DFT results

* Ag$_{2}$SiSe$_{3}$ in Cc, #9: r²SCAN (remark: doubtful) hole mass (harmonic mean over directions) 1.174 m_e
* C$_{12}$H$_{16}$Br$_{2}$CuN$_{2}$O$_{3}$ in P$\bar{1}$, #2: r²SCAN+rVV10 energy above hull 206 meV/atom, cohesive energy 4.59 eV/atom, density 2.00 g/cm³
* LiFe$_{4}$N$_{4}$ (lithium iron nitride) in P2$_{1}$/m, #11, (001) surface plane: r²SCAN surface energy 0.99 J/m2
* CaTaO$_{2}$N in Pmc2$_{1}$, #26, with r2SCAN cell and atomic positions: DD-r²SCANH with spin-orbit coupling computed least direct gap 3.06 eV [lab value: CaTaO2N (orthorhombic perovskite, Pnma): band gap 2.4 eV (powder, diffuse reflectance)]